Calculations on Sb4S4I3Cl in #8 with GW (G0W0 from r2SCAN) yield a theoretical smallest direct gap of 1.688 eV.
With DD-PBE0, we obtain for MgBeSi2P4 in I-4 a theoretical smallest direct gap of 1.933 eV.
With RS-DDH, we obtain for GaAl2N3 in #119 (pressurized to 3 GPa) a theoretical smallest direct gap of 5.071 eV. Measurements on GaAl2N3 (alloy, P63mc) find a band gap of 4.87 eV (film, optical transmittance and reflectance).
With HSE12, we obtain for Sr2PdAuN in P4/mmm (remark: doubtful) a theoretical smallest direct gap of 0.688 eV.